[measured] Na3HoCl6 (P21/c, Z = 2, 293 K, diffraction): unit cell volume = 507.9 Å³
[measured] VF2 (P42/mnm, 6 atoms per cell, diffraction): unit cell volume = 74.63 Å³
[measured] LiMnInF6 (P321, Z = 3): unit cell volume = 324 Å³
[measured] Ba2UCuO6 (I4/mmm, Z = 2): unit cell volume = 295.9 Å³
[measured] NaEuS2 (R-3m, hexagonal axes, Z = 3, powder, diffraction): unit cell volume = 281.8 Å³
[measured] NdTeF (PbFCl type, P4/nmm, Z = 2): unit cell volume = 147.9 Å³
[measured] Cu2CdSiS4 (Pmn21, Z = 2, single crystal, 296 K, single-crystal XRD): unit cell volume = 308.1 Å³
[measured] HoSiIr (Pnma, 12 atoms per cell, diffraction): unit cell volume = 210.6 Å³
[measured] CsTiP2S8 (Cc, Z = 8, 220 K, diffraction): unit cell volume = 2573 Å³
[measured] Y2O3 (Ia-3, 80 atoms per cell, diffraction): unit cell volume = 1190 Å³
[measured] Sr3BeB6O13 (Pnma, Z = 4, 293 K, diffraction): unit cell volume = 1031 Å³
[measured] NaF (Fm-3m, Z = 4, 298 K, x-ray diffraction): unit cell volume = 98.61 Å³